Calculated properties

formula, space group, case, functional, result, experiment
scandium sesquiselenide, "Immm, orthorhombic", -, PBEsol, lowest zone-centre optic mode frequency (negative when imaginary) 70.15 1/cm, -
MgNiCuSn, "F-43m, cubic", -, r2SCAN, lowest zone-centre optic mode frequency (negative when imaginary) 105.2 1/cm; e-ph coupling constant 0.365; electron mean free path at 300 K 13.60 nm, -
MgPb2S2Se, "I4/mmm, tetragonal", -, PBEsol, lowest zone-centre optic mode frequency (negative when imaginary) 36.63 1/cm, -
Ba2SrAu, "P4/mmm, tetragonal", -, PET-MAD-S 1.6 (machine-learned potential), lowest zone-centre optic mode frequency (negative when imaginary) 43.84 1/cm, -
ordered Sn2.5Ge0.5C2, "I-4m2, tetragonal", -, PBEsol, lowest zone-centre optic mode frequency (negative when imaginary) 40.60 1/cm, -
InGa3PBi3, P3m1, -, r2SCAN, lowest zone-centre optic mode frequency (negative when imaginary) 22.77 1/cm, -
Ga3AlB3N7, "R3m, rhombohedral", at 8 GPa, PBEsol, lowest zone-centre optic mode frequency (negative when imaginary) 81.01 1/cm; average lattice thermal conductivity at 300 K 19.50 W/(m·K); lattice thermal conductivity perpendicular to the c axis at 300 K 18.21 W/(m·K); lattice contribution to the c-axis thermal conductivity at 300 K 22.06 W/(m·K); average lattice thermal conductivity of the isotopically pure crystal at 300 K 19.83 W/(m·K), -
ordered Si1.5Ge0.5C, "Imm2, orthorhombic", -, MACE-MPA-0 (machine-learned potential), lowest zone-centre optic mode frequency (negative when imaginary) 151.1 1/cm, -
gallium mononitride, "R3m, rhombohedral", at 7.5 GPa, r2SCAN, "lowest zone-centre optic mode frequency (negative when imaginary) 89.62 1/cm; relative permittivity εr (electronic contribution, averaged over directions) 5.324; directionally averaged long-wavelength refractive index 2.308; birefringence (ne − no) 0.015", "GaN (wurtzite, P63mc) at ambient pressure: electronic permittivity = 5.35 (high-frequency), refractive index = 2.5"
Ti3GeO8, "Pmmm, orthorhombic", -, PBEsol, lowest zone-centre optic mode frequency (negative when imaginary) -79.39 1/cm, -
NiPt3, "Pm-3m, cubic", on the lattice of TaPt3, r2SCAN, lowest zone-centre optic mode frequency (negative when imaginary) 92.29 1/cm, -
ordered Ge0.2Si0.8, "I-4m2, tetragonal", at 1 GPa, PET-OMAD-S (machine-learned potential), lowest zone-centre optic mode frequency (negative when imaginary) 78.87 1/cm, -
ordered K0.5Na0.5NbO3, "Cm, monoclinic", -, PBEsol, "lowest zone-centre optic mode frequency (negative when imaginary) 54.70 1/cm; relative permittivity εr (electronic contribution, averaged over directions) 5.505; directionally averaged long-wavelength refractive index 2.346", "K0.5Na0.5NbO3 (alloy, Amm2): electronic permittivity = 4.8 (99% dense, 295 K, oscillator fit to infrared reflectivity and THz spectra); K0.5Na0.5NbO3 (alloy, Amm2): refractive index = 2.23 (film, at 670 nm, along c, 298 K, approximate value, waveguide refractometry)"
TiWCAs, "P-6m2, hexagonal", -, PBEsol, lowest zone-centre optic mode frequency (negative when imaginary) 76.56 1/cm; phonon-limited basal-plane resistivity at 300 K 47.68 μΩ·cm; phonon-limited resistivity along the c axis at 300 K 36.91 μΩ·cm; e-ph coupling constant 0.661; electron mean free path at 300 K 3.617 nm, -
YSc2In2N5, "R-3m, rhombohedral", -, PBEsol, "lowest zone-centre optic mode frequency (negative when imaginary) 81.56 1/cm; relative permittivity εr (electronic contribution, averaged over directions) 9.254; average lattice thermal conductivity at 300 K 8.592 W/(m·K); lattice thermal conductivity perpendicular to the c axis at 300 K 9.970 W/(m·K); lattice contribution to the c-axis thermal conductivity at 300 K 5.835 W/(m·K); average lattice thermal conductivity of the isotopically pure crystal at 300 K 8.599 W/(m·K)", -
AgInCl4, "I-4, tetragonal", at 6 GPa, r2SCAN, "lowest zone-centre optic mode frequency (negative when imaginary) 36.21 1/cm; relative permittivity εr (electronic contribution, averaged over directions) 3.655; directionally averaged long-wavelength refractive index 1.912", -
Na2CuAsSe4, "I-42m, tetragonal", on the lattice of Na2CuAsS4, r2SCAN, lowest zone-centre optic mode frequency (negative when imaginary) 10.16 1/cm, -
tetrapalladium sulfide, "P-421c, tetragonal", +1.2% uniaxial strain along [100], r2SCAN, lowest zone-centre optic mode frequency (negative when imaginary) 56.14 1/cm, -
ordered AlP0.6Sb0.4, "R3m, rhombohedral", -, r2SCAN+D3(BJ), lowest zone-centre optic mode frequency (negative when imaginary) 43.91 1/cm, -
Mg6IrPd2, P-3m1, -, PET-OMAD-S (machine-learned potential), lowest zone-centre optic mode frequency (negative when imaginary) 60.42 1/cm, -
spinel CdAl2O4, Fd-3m, +3% shear strain between [110] and [001], PBEsol, "lowest zone-centre optic mode frequency (negative when imaginary) 136.2 1/cm; relative permittivity εr (electronic contribution, averaged over directions) 3.775; directionally averaged long-wavelength refractive index 1.943", -
HfSnGe2O8, "P2/m, monoclinic", -, r2SCAN, lowest zone-centre optic mode frequency (negative when imaginary) 106.0 1/cm; average lattice thermal conductivity at 300 K 19.55 W/(m·K); average lattice thermal conductivity of the isotopically pure crystal at 300 K 19.89 W/(m·K), -
WRu2Ni, "P4/mmm, tetragonal", -2% uniaxial strain along [001], HSE06, lowest zone-centre optic mode frequency (negative when imaginary) 109.8 1/cm, -
TiNb3C2N2, "I4/mmm, tetragonal", -, PBEsol, lowest zone-centre optic mode frequency (negative when imaginary) 166.1 1/cm, -